First-principles data

[PBEsol] CaZnSn (space group P63mc), at 0.5 GPa: lowest zone-center optical phonon frequency (negative if imaginary) = 90.89 cm-1
[r2SCAN] PdRhNiSc (space group Pmmm): Sc 3d projected DOS at the Fermi level (states/eV per Sc atom) = 0.38, Ni 3d projected DOS at the Fermi level (states/eV per Ni atom) = 0.79, Rh 4d projected DOS at the Fermi level (states/eV per Rh atom) = 0.65, Pd 4d projected DOS at the Fermi level (states/eV per Pd atom) = 0.23
[HSE06] RuCaKCl6 (space group P-31c): calculated band gap = 2.20 eV
[r2SCAN] MoTi2V2C5 (space group R3m), neutral Ti-on-vanadium antisite (Ti_{V}) (site 2 of 2), 40 atoms per supercell: avg. 1NN radial relaxation around the defect (+ outward, − inward) = 0.029 Å, maximum change in position of a host atom = 0.112 Å
[HSE06+SOC] Ba2GeS4 (space group P2_1/m), positive charge carriers (holes): thermoelectric power at 900 K and a carrier density of 1e+18 cm⁻³ = 688 uV/K, thermoelectric power at 900 K and a carrier density of 1e+19 cm⁻³ = 490 uV/K
[LDA+U] CdI2-type PtO2: calculated band gap = 1.22 eV; vs observed: PtO2 (P-3m1): band gap = 1.8 eV (nanostructure, quoted from Jin et al.)
[PBEsol+D3(BJ)] Al3InN2As2 (space group P3m1) (remark: doubtful: it includes the strain energy of another functional's geometry): formation energy = -0.30 eV per atom
[r²SCAN+rVV10] Cs2GeAs2 (space group Ibam), neutral Cs vacancy (V_{Cs}), 30 atoms per supercell (remark: doubtful: the moment doesn't fit the electron count, so bands are partly filled on this k-mesh): total spin magnetic moment of the cell = 0.778 μB, maximum spin magnetic moment on a single atom = 0.085 μB
[r2SCAN] AlCuPdMg (space group F-43m): number of electrons in occupied 4d states per Pd atom = 9.5, DOS-weighted average of E − EF over occupied Pd 4d states = -3.78 eV, number of electrons in occupied 3d states per Cu atom = 9.8, DOS-weighted average of E − EF over occupied Cu 3d states = -3.45 eV, number of electrons in occupied 3p states per Al atom = 2.9, DOS-weighted average of E − EF over occupied Al 3p states = -3.36 eV
[r2SCAN] Ti2Si (space group I4/mcm), (112) surface: surface formation energy = 2.36 J m⁻²
[r2SCAN] Al3Cr2Ti4C3 (space group C2/c): V/N = 12.8 A^3/atom
[r²SCAN+U] CrMnLiF6 (space group P-31c): Mn local moment = 4.27 μB, Cr local moment = 2.42 μB, F local moment = 0.04 μB
[r²SCAN+rVV10] C20H20N2NiO10 (space group P-1): Ni local moment = 1.67 μB
[HSE06+SOC] GeO2 (space group Ama2), positive charge carriers (holes) (remark: The holes are so heavy that they may hop rather than move in bands, which the calculation assumes): thermoelectric power at 300 K and a carrier density of 1e+18 cm⁻³ = 782 uV/K, thermoelectric power at 300 K and a carrier density of 1e+19 cm⁻³ = 584 uV/K, thermoelectric power at 300 K and a carrier density of 1e+20 cm⁻³ = 388 uV/K, thermoelectric power at 300 K and a carrier density of 1e+21 cm⁻³ = 208 uV/K
[HSE06+SOC] GaAs/ZnS0.0625Se0.9375 on GaAs(110): VBM of the first layer relative to the second layer = 0.968 eV, calculated bandgap of the first layer = 1.30 eV, calculated bandgap of the second layer = 2.33 eV
[HSE06] HfCa2O4 (space group Pbam), (110) surface, top layer Ca, then O, from the bulk band edges: CBM depth below vacuum = -0.37 eV
[r²SCAN with HSE06 band edges] Ba2CaB2O6 (space group C2/m), Ba vacancy (V_{Ba}) (remark: further charges may be stable): PL FWHM (300 K, electron capture, initial charge -1) = 0.73 eV
[HSE12s] SnS (space group P63/mmc): DOS within ~0.2 eV of EF = 0.115 states/eV per atom
[r2SCAN] Zn4MgSe2Te3 (space group R3m): me* = 0.14 m₀
[r2SCAN] Ga3Cu4La2Ge (space group P-4m2): formation energy = -0.49 eV per atom
[r²SCAN+rVV10] C10H16BrN2S4Sb (space group P-1): average Bader volume of N = 10.8 Å³, average Bader volume of H = 6.5 Å³, average Bader volume of Sb = 24.3 Å³, average Bader volume of C = 8.4 Å³, average Bader volume of S = 28.3 Å³, average Bader volume of Br = 38.9 Å³
[r²SCAN-L] Mn2CoAl3 (space group P4/mmm), +1.5% biaxial strain in the (001) plane: net spin moment = 0.77 μB/atom
[r2SCAN] V2HgZnO7 (space group C2/m), ordered C2 structure with 67% unlike-atom pairs: density ρ = 5.443 g cm⁻³, avg. NN distance rNN = 1.786 Å, cell parameter a = 10.71 Å, b-axis lattice constant = 8.732 Å, cell length c = 6.917 Å, cell angle beta (conventional cell) = 115.1 °
[r2SCAN] W3Eu2O12 (space group C2/c): hole effective mass at 16° from [10−1] = 8.8 m₀, hole effective mass at 8° from [101] = 13 m₀, hole eff. mass (b direction) = 24 m₀
[r2SCAN] Th3Si4 (space group Immm), (100) surface: surface formation energy = 1.09 J m⁻²
[r2SCAN] Pr2(CN2)NBr (space group Cmmm): c-axis hole effective mass = 0.57 m₀, hole eff. mass (b direction) = 2.7 m₀, a-axis hole mass mh,a = 4.3 m₀
[r²SCAN+rVV10] BiSeBr (space group Pnma), (001) surface, top layer Br, then Bi: surface formation energy = 0.31 J m⁻²
[PBEsol] Nb4Ti4Ta (space group Fmm2): V/N = 17.0 A^3/atom
[r2SCAN] InRhMg2 (space group P6_3/mmc): Im ε_inter at ħω = 0.5 eV = 61, Im ε_inter at ħω = 0.75 eV = 28, Im ε_inter at ħω = 1 eV = 18, Im ε_inter at ħω = 1.25 eV = 13, Im ε_inter at ħω = 1.5 eV = 10, Im ε_inter at ħω = 2 eV = 13
[r2SCAN] MgYLa (space group I4mm): La 5d projected DOS at the Fermi level (states/eV per La atom) = 1.06, La 4f projected DOS at the Fermi level (states/eV per La atom) = 0.094, Y 4d projected DOS at the Fermi level (states/eV per Y atom) = 0.91
[r2SCAN] NbCa6O8 (space group Fm-3m): Ca root mean square displacement (1D RMSD) at 298 K = 0.075 Å, Nb root mean square displacement (1D RMSD) at 298 K = 0.059 Å, O root mean square displacement (1D RMSD) at 298 K = 0.077 Å
[HSE06] Bi2Sr2O2Se3 (space group C2/m): calculated band gap = 1.75 eV